compound  symmetry  observed  theory  result
Sc$_2$BaO$_4$  #15  -  r2SCAN  ∂E$_g$/∂p -0.4 meV/GPa; calculated slope of E$_g$ versus the natural logarithm of volume 0.05 eV; bulk modulus −V(∂P/∂V) 128 GPa
FeCaSi$_2$O$_6$  #15  bulk modulus = 117 GPa (monoclinic clinopyroxene, single crystal, 300 K, single-crystal XRD in diamond anvil cell)  r²SCAN+U  ∂E$_g$/∂p 9.5 meV/GPa; calculated slope of E$_g$ versus the natural logarithm of volume -1.07 eV; calculated logarithmic volume derivative of the minimum direct bandgap -0.99 eV; logarithmic volume derivative of the magnetic moment 0.02; bulk modulus −V(∂P/∂V) 112 GPa
C$_{13}$H$_{13}$CuKN$_2$O$_3$S  #2  -  r²SCAN+rVV10  ∂E$_g$/∂p -36.6 meV/GPa; calculated slope of E$_g$ versus the natural logarithm of volume 0.52 eV; calculated logarithmic volume derivative of the minimum direct bandgap 0.50 eV; bulk modulus −V(∂P/∂V) 14.3 GPa
MnCr2Se4  Fd-3m  -  r2SCAN  ∂E$_g$/∂p 8.7 meV/GPa; calculated slope of E$_g$ versus the natural logarithm of volume -0.65 eV; calculated logarithmic volume derivative of the minimum direct bandgap -1.26 eV; logarithmic volume derivative of the magnetic moment 0.30; bulk modulus −V(∂P/∂V) 75.1 GPa